Simulation summary

Task: estimate the r2SCAN result for PdAsSe (P2_13).
Answer: ΔEf -0.4 eV/atom

Task: estimate the the Bethe-Salpeter equation (on r²SCAN's bands) result for Cs2S2O6 (P63mc) (gap: G0W0).
Answer: BSE binding energy of the lowest singlet exciton 2.181 eV, first bright exciton energy above S1 705 meV, E(first non-dark singlet) − E(S1) 705 meV, total oscillator strength of the lowest bright exciton 3.30 per nm³, lowest bright exciton oscillator strength for optimally polarised light 9.9 per nm³ and exciton singlet–triplet splitting 984.3 meV

Task: estimate the G₀W₀@r²SCAN (with r²SCAN's spin-orbit coupling added) result for Sr2OI2 (Ibam).
Answer: calculated G0W0+SOC direct band gap 5.14 eV and calculated difference between the direct and fundamental band gaps (G0W0+SOC) 0.00 eV

Q: What does r2SCAN give for SnBaLi12 (Fm-3c)?
A: The width of the energy window where the principal components of Re ε differ in sign is 0.00 eV, the chroma C* is 18, the lightness L* is 87, the a* is 3, the b* is 18 and the lowest plasma energy Ep over electric-field directions is 2.80 eV.

Task: estimate the r2SCAN result for Ca4Sr5C9S3 (P2_1).
Answer: ε_inf 5.59, lowest Γ-point optical vibrational wavenumber 37 cm⁻¹ and maximum zone-center phonon frequency with LO-TO splitting 1726 cm⁻¹

Q: What does r²SCAN+rVV10 give for Fe5Li3S8 (P-4)?
A: The total magnetic moment per atom is 0.2 μ_B/atom.

Q: What does RPBE give for ZnMgO2 (R-3m) ((0001)-plane biaxial strain: -2%)?
A: The directional harmonic mean hole mass ⟨1/mh*⟩⁻¹ is 1.186 mₑ, the elastic strain energy is 8.797 meV per atom and the average in-plane normal stress (+ tensile, − compressive) is -7.208 GPa.

Q: What does rev-vdW-DF2 give for a two-dimensional crystal of PbV2O6 (lead metavanadate) (C2/m) (layer count 1)?
A: The cleavage energy Ecl is 0.7 J m-2.

Task: estimate the PBE result for NbGeO4 (Cmmm).
Answer: lowest Γ-point phonon frequency excluding acoustic modes (imaginary reported as negative) 137.2 cm⁻¹

Task: estimate the r²SCAN+rVV10 result for β-Pb3(PO4)2 (R-3m).
Answer: total magnetic moment per atom 0.0 μ_B/atom

Q: What does GW (G₀W₀@PBE) give for 3C-silicon carbide (F-43m)?
A: The calculated band gap is 2.2 eV.
When it is measured, the band gap is 2.3 eV.

Q: What does r2SCAN give for Na3BN2 (P4_2/mnm)?
A: The calculated direct band gap is 2.29 eV.